How well do first-principles methods describe CrF3 (R-3c)?

Density: calculated: PBEsol 3.901 g/cm³; PBE 3.6 g/cm³; r2SCAN+U 3.9 g/cm³; r2SCAN+U+rVV10 4.03 g/cm³; r²SCAN 3.87 g/cm³; r2SCAN+rVV10 4.01 g/cm³; HSE06 3.63 g/cm³; PBE0 3.63 g/cm³ | lab: 3.8 g/cm³ (288 to 298 K); 3.78 g/cm³ (specific gravity, anhydrous)
Heat capacity at 300 K: calculated: r2SCAN, quasi-harmonic to first order, at constant pressure, with the electrons' part, if any 80 J/(K mol CrF3) | lab: 78.74 J/(mol K) (heat capacity, 298 K); 78.7 J/(mol K) (heat capacity, 298 K); 78.76 J/(mol K) (heat capacity, 298.15 K, adiabatic calorimetry)
Cohesive energy: calculated: r2SCAN+rVV10 4.73 eV/atom; PBE 4.55 eV/atom; r²SCAN 4.64 eV/atom; RPA, on the r2SCAN+U structure 4.34 eV/atom | lab: 4.35 eV per atom (heats of formation)